First-principles data

r2SCAN+rVV10 gives La6NiSb2 (P-62m) an elastic shear modulus of 21.2 GPa, a Young's modulus of elasticity of 55.0 GPa, a Poisson's ratio of 0.30, a density of 6.83 g/cm^3, a modulus of hydrostatic compression of 45.4 GPa and a Ranganathan–Ostoja-Starzewski anisotropy index of 0.22.

DFT (r2SCAN) predicts that Sr2MgIr4Sn3 (P-4m2) has an elastic shear modulus of 38.0 GPa, a Young's modulus of elasticity of 102 GPa, a Poisson's ratio of 0.35, a density of 10.1 g/cm^3, a modulus of hydrostatic compression of 109 GPa and a Ranganathan–Ostoja-Starzewski anisotropy index of 0.21.

DFT (r2SCAN) gives terbium platinum antimonide (TbPtSb) (F-43m) an elastic shear modulus of 52.7 GPa, a Young's modulus of elasticity of 136 GPa, a Poisson's ratio of 0.29, a density of 11 g/cm^3, a modulus of hydrostatic compression of 109 GPa and a Ranganathan–Ostoja-Starzewski anisotropy index of 0.00.

DFT (r2SCAN) gives nickel titanium oxide (Ni2TiO4) (Fd-3m) an elastic shear modulus of 73 GPa and a Young's modulus of elasticity of 195 GPa.

DFT (r2SCAN) predicts that potassium uranium oxide (K2UO4) (I4/mmm) has an elastic shear modulus of 31 GPa and a Young's modulus of elasticity of 80 GPa.

DFT (r2SCAN) gives intermetallic FeRu (R-3m) an elastic shear modulus of 100 GPa and a Young's modulus of elasticity of 261 GPa.

DFT (r2SCAN) predicts that cobalt palladium phosphide (Co2PdP) (Cmcm) has an elastic shear modulus of 75.2 GPa, a Young's modulus of elasticity of 200 GPa, a Poisson's ratio of 0.33, a density of 8.94 g/cm^3, a modulus of hydrostatic compression of 192 GPa and a Ranganathan–Ostoja-Starzewski anisotropy index of 0.58.

DFT (r2SCAN) predicts that manganese vanadium oxide (MnVO2) (R-3m) has an elastic shear modulus of 65 GPa and a Young's modulus of elasticity of 174 GPa.

r2SCAN+U predicts that lithium mercury vanadium oxide (LiHgVO4) (P-421m) has an elastic shear modulus of 23 GPa and a Young's modulus of elasticity of 61 GPa.

DFT (r2SCAN) predicts that HfSiO4 (P21/c) has an elastic shear modulus of 75 GPa and a Young's modulus of elasticity of 199 GPa. Experimentally, HfSiO4 (I41/amd) has a Young's modulus of 297 GPa (powder, nanoindentation).

DFT (r2SCAN) gives intermetallic Ti2Pt2In (P42/mnm) an elastic shear modulus of 54.7 GPa, a Young's modulus of elasticity of 148 GPa, a Poisson's ratio of 0.36, a density of 11.7 g/cm^3, a modulus of hydrostatic compression of 172 GPa and a Ranganathan–Ostoja-Starzewski anisotropy index of 0.12.

r2SCAN+U gives MnV3Sb2(PO4)6 (P1) an elastic shear modulus of 27.6 GPa, a Young's modulus of elasticity of 71.0 GPa, a Poisson's ratio of 0.29, a density of 3.58 g/cm^3, a modulus of hydrostatic compression of 55.2 GPa and a Ranganathan–Ostoja-Starzewski anisotropy index of 1.6.

DFT (r2SCAN) gives titanium telluride (Ti2Te3) (C2/m) an elastic shear modulus of 33.0 GPa, a Young's modulus of elasticity of 80.1 GPa, a Poisson's ratio of 0.21, a density of 6.19 g/cm^3, a modulus of hydrostatic compression of 46.3 GPa and a Ranganathan–Ostoja-Starzewski anisotropy index of 0.29.

DFT (r2SCAN) gives copper scandium telluride (CuScTe2) (R3m) an elastic shear modulus of 26 GPa and a Young's modulus of elasticity of 67 GPa.

DFT (r2SCAN) gives zirconium titanium oxide (Zr5Ti7O24) (Pc) an elastic shear modulus of 70 GPa and a Young's modulus of elasticity of 186 GPa.

DFT (r2SCAN) gives Rh2GaAl (Fm-3m) an elastic shear modulus of 98.2 GPa, a Young's modulus of elasticity of 256 GPa, a Poisson's ratio of 0.30, a density of 9.41 g/cm^3, a modulus of hydrostatic compression of 216 GPa and a Ranganathan–Ostoja-Starzewski anisotropy index of 0.08.

r2SCAN+rVV10 gives C8H8N4S (P-1) an elastic shear modulus of 6.3 GPa, a Young's modulus of elasticity of 16.7 GPa, a Poisson's ratio of 0.31, a density of 1.60 g/cm^3, a modulus of hydrostatic compression of 14.0 GPa and a Ranganathan–Ostoja-Starzewski anisotropy index of 6.3.

DFT (r2SCAN) gives intermetallic La8In3 (C2/m) an elastic shear modulus of 19.7 GPa, a Young's modulus of elasticity of 49.9 GPa, a Poisson's ratio of 0.26, a density of 6.75 g/cm^3, a modulus of hydrostatic compression of 34.1 GPa and a Ranganathan–Ostoja-Starzewski anisotropy index of 0.87.

DFT (r2SCAN) gives yttrium copper antimonide (Y3Cu3Sb4) (I-43d) an elastic shear modulus of 54.4 GPa, a Young's modulus of elasticity of 134 GPa, a Poisson's ratio of 0.23, a density of 7.16 g/cm^3, a modulus of hydrostatic compression of 82.1 GPa and a Ranganathan–Ostoja-Starzewski anisotropy index of 0.00.

r2SCAN+rVV10 gives cesium iron sulfide (Cs3Fe2S4) (Pnma) an elastic shear modulus of 13.2 GPa, a Young's modulus of elasticity of 33.9 GPa, a Poisson's ratio of 0.28, a density of 3.98 g/cm^3, a modulus of hydrostatic compression of 25.6 GPa and a Ranganathan–Ostoja-Starzewski anisotropy index of 0.19.

DFT (r2SCAN) gives Na3VOS3 (Cmc21) an elastic shear modulus of 14.2 GPa, a Young's modulus of elasticity of 36.7 GPa, a Poisson's ratio of 0.30, a density of 2.29 g/cm^3, a modulus of hydrostatic compression of 30.1 GPa and a Ranganathan–Ostoja-Starzewski anisotropy index of 0.40.

DFT (PBEsol) gives praseodymium palladium arsenide (PrPd2As2) (I4/mmm) an elastic shear modulus of 41 GPa and a Young's modulus of elasticity of 111 GPa.

DFT (r2SCAN) predicts that intermetallic Zr4CuGa (I422) has an elastic shear modulus of 36.5 GPa, a Young's modulus of elasticity of 98.9 GPa, a Poisson's ratio of 0.35, a density of 7.03 g/cm^3, a modulus of hydrostatic compression of 113 GPa and a Ranganathan–Ostoja-Starzewski anisotropy index of 0.61.

r2SCAN+rVV10 gives KAlPo2 (I4/mcm) an elastic shear modulus of 14.1 GPa, a Young's modulus of elasticity of 34.7 GPa, a Poisson's ratio of 0.23, a density of 5.90 g/cm^3, a modulus of hydrostatic compression of 21.2 GPa and a Ranganathan–Ostoja-Starzewski anisotropy index of 0.39.